Curie-Weiss temperature, by material and method

double perovskite LiLa2OsO6. Calculations give -127 K with r2SCAN. Measurements give -154 K (double perovskite).

linarite (PbCu(SO4)(OH)2). Calculations give 25 K with r²SCAN+U+rVV10. In the lab it is 27 K (from the ²⁰⁷Pb NMR shift, on a natural single crystal).

Na2NiAlF7 (Imma). Calculations give -14 K with r²SCAN+U. Experiment gives -24 K.

La5MgRe3O16 (P-1). Calculations give -29 K with r2SCAN. In the lab it is -575 K (pillared perovskite).

perovskite YTiO3 (Pnma). Calculations give 187 K with r²SCAN fit to orders and 76 K with r²SCAN+U. Measurements give 33 K (magnetic susceptibility).

CuCrS2 (R3m). Calculations give 85 K with r2SCAN. In the lab it is -118.5 K (for Cr, from the magnetic susceptibility, on a powder).

perovskite NdMnO3. Calculations give 265 K with r²SCAN+U fit to orders. In the lab it is 45 K (Curie-Weiss fit 300-750 K) and 30 K (approximate, from linear high-temperature 1/chi, magnetic susceptibility).

NiPtF6 (R-3). Calculations give 12 K with r²SCAN+U. Experiment gives 4 K (LiSbF6 type).

SmMnO3 (Pnma). Calculations give 209 K with r²SCAN+U fit to orders. Experiment gives -15 K (approximate, linear region near 70 K only).

VF2 (P42/mnm). Calculations give -20 K with r²SCAN+U and -21 K with r²SCAN+U+rVV10 fit to orders. In the lab it is -80 K (tetragonal).

thiospinel CoRh2S4 (Fd-3m). Calculations give -265 K with r2SCAN and -265 K with r²SCAN linear response. In the lab it is -400 K (spinel, Curie-Weiss range 450-800 K).